Computed values

In3 Sc2 Se6 Y1 [C2/m, no. 12] by B1WC → theoretical band gap 0.99 eV
Ca3RhP2 [Pnma] by r2SCAN → theoretical band gap 0.00 eV
PaSiO4F [C2/m] by HSE06 → theoretical band gap 4.64 eV
Bi2 Cl3 Cs3 I6 [P-3m1, no. 164] by HSEsol → theoretical band gap 2.61 eV [experimental value: optical gap = 2.07 eV]
K2HgNp3O12 [C2/m] by HSE06 → theoretical band gap 2.67 eV
1T-TiS2 by B3LYP (remark: it relaxed far from the starting structure) → theoretical band gap 1.33 eV [experimental value: band gap = 0.17 eV (1T)]
Ca1 Si2 Zn2 [I4/mmm, no. 139] by LDA → theoretical band gap 0.00 eV
Be1 Br4 Cs1 K1 [P2_1/m, no. 11] by r²SCAN+rVV10 → theoretical band gap 5.34 eV
Ge1 In5 [Cmmm, no. 65] by r2SCAN → theoretical band gap 0.00 eV
Cl1 Cs3 F6 [Immm, no. 71] by HSE06 → theoretical band gap 4.23 eV
Bi3 Sb1 Te6 [R3m, no. 160] by r²SCAN+rVV10 (remark: without spin-orbit coupling) → theoretical band gap 0.57 eV
Ba2 Ni1 O6 W1 [Fm-3m, no. 225] by r²SCAN+U → theoretical band gap 3.65 eV [experimental value: band gap = 3.2 eV (powder, UV-visible diffuse reflectance)]
C2 La1 Ni1 [Amm2, no. 38] by HSE06 → theoretical band gap 0.00 eV [experimental value: band gap = 0 eV (a metal, no gap)]
Cl1 Ho1 O1 [P4/nmm, no. 129] by HSE06 (remark: 4f levels left out) → theoretical band gap 6.58 eV
YScIn2N4 [Pmm2], -3% uniaxial strain along [001], other dimensions held by evGW0@r²SCAN → theoretical band gap 2.59 eV
Pu2 Rb2 Se6 U1 [C2/m, no. 12] by HSE06 → theoretical band gap 1.82 eV
SrCu2SiAs [I4mm], on the lattice of SrPd2SiAs by HSE12s → theoretical band gap 0.00 eV
HgIn2ZrBr6 [R3] by HSE06 → theoretical band gap 2.50 eV
CuNiPdO4 [Imma] by HSE06 → theoretical band gap 0.76 eV
chalcopyrite BeSiAs2 by HSE06 → theoretical band gap 1.66 eV
Cs1 Ga1 O2 [I-42d, no. 122] by HSE06 → theoretical band gap 5.05 eV
F8 Hf1 Hg1 Li2 [I-4, no. 82] by HSE06 → theoretical band gap 6.07 eV
Fe2 Mn1 [Fmmm, no. 69], under biaxial strain of +0.8% in the (001) plane by LDA (VWN) → theoretical band gap 0.00 eV
Mg2Hg2ZnTe5 [I-4m2], +2% biaxial strain in the (001) plane by HSE06 → theoretical band gap 1.26 eV